{"compound": "Zr2Mo", "space_group": "Cmcm", "method": "r²SCAN", "bare plasma frequency ωpl [eV]": 4.71, "Fermi velocity vF (rms) [×10⁵ m/s]": 4.14, "ρλ [×10⁻¹⁶ Ω m²]": 9.73, "min. plasma freq. [eV]": 3.65, "Drude plasma energy (maximum over directions) [eV]": 5.36, "ρλ product along the best axis [×10⁻¹⁶ Ω m²]": 7.31}
{"compound": "Cu2K2TeO6", "space_group": "C2/m", "method": "r2SCAN+U", "mean Bader charge on potassium atoms [e]": 0.86, "mean Bader charge on copper atoms [e]": 1.18, "mean Bader charge on tellurium atoms [e]": 3.35, "mean Bader charge on oxygen atoms [e]": -1.24}
{"compound": "La2NaSbO6", "space_group": "R-3", "method": "r2SCAN shifted to the HSE06 gap", "long-wavelength limit of the optical refractive index n∞": 1.94, "high-frequency dielectric constant": 3.78, "refractive index at 589 nm": 1.98, "long-wavelength birefringence": 0.054, "birefringence Δn at 589 nm": 0.057, "Abbe number": 43}
{"compound": "Cu2ZnSiS4", "space_group": "Pmn21", "system": "on the r2SCAN structure", "measured": "smallest direct gap = 3.32 eV (wurtz-stannite, 300 K)", "method": "r2SCANh", "calculated minimum direct band gap [eV]": 2.52}
{"compound": "strontium hafnate (SrHfO3)", "space_group": "Cmcm", "measured": "SrHfO3 (cubic perovskite, Pm-3m): band gap = 6.1 eV", "method": "r²SCAN", "electronic band gap at the r2SCAN level without SOC [eV]": 4.58}
{"compound": "Cu(001) on Al2SiO5(101) (andalusite structure)", "method": "r2SCAN+rVV10 with HSE06 band edges", "electron barrier height [eV]": 2.87}
{"compound": "Ni2Ge3O8", "space_group": "C2/m", "system": "(001) surface plane, terminated by half a layer of Ge, with O beneath, from the bulk band edges", "method": "HSE06", "surface ionization potential [eV]": 7.58}
{"compound": "Zr3Ca4O10", "space_group": "I4/mmm", "method": "GGA-PBEsol", "effective mass of electrons [m_0]": 0.52}
{"compound": "Y2Ag5Zn5", "space_group": "Pmmm", "method": "r²SCAN", "formation energy per atom [eV atom⁻¹]": -0.25}
{"compound": "non-crystalline O66.67Ti33.33", "system": "N(O) center, mean of the individual site values, EF at the valence band top, Δμ = 0 relative to the N2 and O2 molecules", "method": "HSE06", "remark": "this method failed its lab check; a learned potential made the glass", "defect formation energy E_f in the +1 charge state [eV]": 2.27, "defect formation energy E_f in the 0 charge state [eV]": 5.14, "defect formation energy E_f in the -1 charge state [eV]": 7.06}
{"compound": "Ir2CoCr", "space_group": "Pmm2", "method": "r²SCAN", "number of electrons in occupied 3d states per Cr atom": 5.0, "occupied Cr 3d band centre relative to EF [eV]": -2.67, "number of electrons in occupied 3d states per Co atom": 7.7, "occupied Co 3d band centre relative to EF [eV]": -2.82, "number of electrons in occupied 5d states per Ir atom": 7.9, "occupied Ir 5d band centre relative to EF [eV]": -3.78}
{"compound": "BiLa2O5", "space_group": "C2", "method": "r²SCAN", "conduction-band effective mass at 7° from [101] [m_0]": 0.60, "conduction-band effective mass along b [m_0]": 1.8, "conduction-band effective mass at 8° from [10−1] [m_0]": 2.0}
{"compound": "Y3Ni2Ga4", "space_group": "C2/m", "method": "r²SCAN", "yttrium 4d density of states at the Fermi energy per eV per yttrium atom": 0.49, "nickel 3d density of states at the Fermi energy per eV per nickel atom": 0.42, "gallium 4s density of states at the Fermi energy per eV per gallium atom": 0.016, "gallium 4p density of states at the Fermi energy per eV per gallium atom": 0.33}
{"compound": "beta′-MoO3", "space_group": "P21/c", "system": "at 3 GPa", "measured": "MoO3 (orthorhombic alpha-MoO3, Pnma): smallest direct gap = 3.2 eV (nanostructure, diffuse reflectance spectroscopy)", "method": "HSE06", "calculated Eg (direct) [eV]": 3.081}
{"compound": "isoferroplatinum (Pt3Fe)", "system": "uniaxial strain ∥ [110]: -1.5%", "measured": "unstrained Pt3Fe (disordered, Fm-3m): saturation moment per atom = 1 μB (disordered by plastic deformation, 24.9 at.% Fe)", "method": "mBEEF", "remark": "not the ground state", "net magnetic moment μ [μB per atom]": 1.10}
{"compound": "ScCuSrSe3", "space_group": "Pnma", "method": "r²SCAN", "effective mass of electrons [m_0]": 0.82}
{"compound": "neptunium trichloride (NpCl3)", "space_group": "P63/m", "method": "r2SCAN+U", "volume magnetization μ0M [T]": 0.45}
{"compound": "film of SrZrO3(001) [Pnma] on ScNiSb(110) [F-43m]", "method": "r2SCAN+rVV10", "interface separation energy [J/m2]": 2.11, "shortest interatomic distance across the interface [Å]": 1.95, "dipole potential step across the interface [eV]": -1.02}
{"compound": "Ti3HfPb4O12", "space_group": "R-3m", "method": "HSE06", "density [g/cm^3]": 8.08, "formation energy with respect to competing phases [meV atom⁻¹]": 230}
{"compound": "La3SiN4F", "space_group": "Pnma", "method": "r²SCAN", "band gap pressure coefficient [meV/GPa]": 16.6, "calculated change in band gap per unit volumetric strain [eV]": -2.22, "calculated aV (lowest direct gap) [eV]": -1.31, "K [GPa]": 134}
{"compound": "half-Heusler lithium zinc antimonide", "method": "r²SCAN", "remark": "signs depend on the cell's orientation", "electronic part of the linear electro-optic coefficient r41 [pm/V]": 5.67}
{"compound": "hexagonal diamond Si", "space_group": "P63/mmc", "system": "+1.5% shear strain between [1-100] and [0001]", "method": "LDA", "E(ε) − E(0) [meV atom⁻¹]": 0.666, "shear stress τ [GPa]": 0.718}
{"compound": "Ge7Si9", "space_group": "Pm", "method": "r2SCAN + spin-orbit coupling", "remark": "The undoped crystal's own electrons and holes change the coefficient by 10 μV/K or more up to 10¹⁸ per cm³ at 600 K and up to 10¹⁹ at 900 K, and the second set's often at heavier doping and lower temperature too. Those values hang on the gap, and on giving electrons and holes the same relaxation time. r2SCAN usually makes a gap too narrow. HSE06 gives these bands a gap of 0.95 eV", "300 K intrinsic carrier concentration [per cm³]": 6.2e+13, "600 K intrinsic carrier concentration [per cm³]": 9.8e+16, "900 K intrinsic carrier concentration [per cm³]": 1.6e+18}
{"compound": "C14H16N6NiO4S2", "space_group": "P-1", "method": "r2SCAN+rVV10", "principal EFG component Vzz at the Ni site [×10²¹ V/m²]": 3.05, "EFG asymmetry (Ni)": 0.19, "absolute value of eQV_zz/h at the nickel nucleus [MHz]": 11.9, "highest Ni NQR frequency [MHz]": 6.00, "principal EFG component Vzz at the S site [×10²¹ V/m²]": 21.7, "EFG asymmetry (S)": 0.09}